When Li5CuO4 (C2/m) (biaxially strained by -1% in the (100) plane) is calculated with HSE06 hybrid DFT, the theoretical minimum direct band gap is 3.179 eV, the elastic strain energy is 1.038 meV/atom and the direction-averaged in-plane stress σ_ip (positive for tension) is -1.794 GPa.

When Pb3O4 (Pbam) is calculated with r2SCAN meta-GGA (remark: without LO-TO splitting), the highest-frequency Γ mode without LO–TO splitting is 516 cm⁻¹. As measured, Pb3O4 (minium, P42/mbc) has a highest zone-centre phonon of 548 cm⁻¹ (powder, 295 K, micro-Raman).

When holes in Cu2InBSe4 (I-4) is calculated with HSE06 + SOC, the maximum S²σ/τ at 300 K for abs(S) ≥ 100 μV/K is 11 ×10¹⁰ W/(m K² s).

We ran r2SCAN+U+rVV10 on Fr3Fe2Cl9 (P6_3/mmc) and found that its Fr phonon band center is 45 cm⁻¹, its Fe phonon band center is 189 cm⁻¹ and its Cl phonon band center is 162 cm⁻¹.